Measured properties

Experiments find that MnSi (cubic, P213, 8 atoms per cell) has a unit-cell volume of 95 Å³.
Experiment gives HgC6O3N4H12Cl2 (P-1, Z = 2, 294 K, diffraction) a unit-cell volume of 603 Å³.